When a hexagonal Sc$_{2}$H$_{3}$P$_{3}$O$_{9}$(10-11) slab (#176) (H-terminated, with O and ScPO$_{2}$ beneath, from the bulk band edges) is calculated with HSE06, the surface electron affinity is 1.77 eV.
When trigonal GaSiO$_{3}$ (#162) is calculated with r²SCAN shifted to the HSE06 gap, the refractive index at long wavelengths is 1.78, the electronic permittivity is 3.17, the refractive index at 589 nm is 1.80, the birefringence at long wavelengths is 0.044, the birefringence at 589 nm is 0.053 and the Abbe number is 45.
We ran r²SCAN+U on Li2GaMoF8 (Cmmm) and found that its nearest neighbours (Ga–F) is 1.84 Å, its nearest neighbours (Li–F) is 2.01 Å and its nearest neighbours (Mo–F) is 2.02 Å.
When $\mathrm{Mg_{Cu}}$ in hexagonal CuLa$_{3}$GeSe$_{7}$ (#173) is calculated with r²SCAN+rVV10 with HSE06 band edges (remark: further charges may be stable), the transition level above valence band (+1/0) is 2.11 eV and the transition level below conduction band (+1/0) is 0.03 eV.
We ran PBEsol on orthorhombic Co$_{5}$Ge$_{3}$ (#65) and found that its lattice constant a is 6.487 Å, its lattice constant b is 7.518 Å, its lattice constant c is 3.696 Å, its density is 9.445 g/cm³, its mean distance to the nearest neighbour is 2.393 Å and its shortest distance from Co to its first shell of neighbours is 2.308 Å.
As measured, V3BaO8 (P21/m) has a = 7.432, b = 5.549, c = 8.2 Å (monoclinic, powder XRD, on the paper's own axes). When monoclinic V$_{3}$BaO$_{8}$ (#11) is calculated with PBEsol, the lattice constant a is 7.390 Å, the lattice constant b is 5.497 Å, the lattice constant c is 8.187 Å, the density is 4.381 g/cm³, the mean distance to the nearest neighbour is 1.763 Å and the β of the conventional cell is 107.6 °.
When BaSrNp2O6 (Cmmm) is calculated with r²SCAN+U, the electrons per atom (filled shells, O 2p) is 4.9 and the band centre from the valence band top (filled shells, O 2p) is -3.21 eV.
When $\mathrm{As_{Se}}$ in triclinic InSe$_{3}$ (#1) (site 1a at 0.98 0.73 0.35, in the growth that favours it most) is calculated with r²SCAN+rVV10 with HSE06 band edges (remark: further charges may be stable), the formation energy with Fermi level at valence band top (charge 0) is 0.56 eV and the formation energy with Fermi level at valence band top (charge -1) is 0.95 eV.
When orthorhombic Al$_{5}$PtPdCa (#44) is calculated with r²SCAN, the permittivity at 633 nm (ε1) is -3.7 and the permittivity at 633 nm (ε2) is 18.
We ran r²SCAN on orthorhombic BiSr$_{2}$F$_{8}$ (#71) and found that its daylight through a 10 nm film is 92 %, its width of hyperbolic range is 0.62 eV and its mean interband ε2 from 800 to 2500 nm is 0.17.
We ran HSE06+SOC on an AlGaSb (18.75% Al)/AlGaSb (68.75% Al) heterostructure grown on GaSb(001) and found that its electron barrier from the first layer into the second is 0.314 eV, its hole barrier from the first layer into the second is 0.222 eV, its computed first layer's gap is 0.800 eV and its computed second layer's gap is 1.335 eV.
We ran r²SCAN+U on WOF3 (P212121) and found that its shear modulus is 26.8 GPa, its Young's modulus is 64.7 GPa, its Poisson ratio is 0.21, its density is 6.52 g/cm³, its hydrostatic bulk modulus is 33.7 GPa and its universal anisotropy index is 0.99.
We ran r²SCAN on rhombohedral PtV$_{3}$Hf$_{2}$ (#166) (+0.75% uniaxial strain along [0001]) and found that its lowest optical phonon at the zone centre (negative if imaginary) is 111.1 cm⁻¹.
We ran r²SCAN+rVV10 on GeSb2Se4 (R-3m) and found that its computed least direct gap is 0.26 eV and its computed band gap with spin-orbit coupling is 0.18 eV.
When rhombohedral RhAg$_{6}$F$_{12}$ (#148) is calculated with r²SCAN, the shear modulus is 12.6 GPa, the Young's modulus is 35.5 GPa, the Poisson ratio is 0.41, the density is 5.88 g/cm³, the hydrostatic bulk modulus is 64.7 GPa and the universal anisotropy index is 0.12.
When Y2Pd2Pt4B (I4/mmm) is calculated with r²SCAN, the states at the Fermi level per eV per atom of its element (Y 4d) is 0.22, the states at the Fermi level per eV per atom of its element (Pd 4d) is 0.29, the states at the Fermi level per eV per atom of its element (Pt 5d) is 0.37 and the states at the Fermi level per eV per atom of its element (B 2p) is 0.60.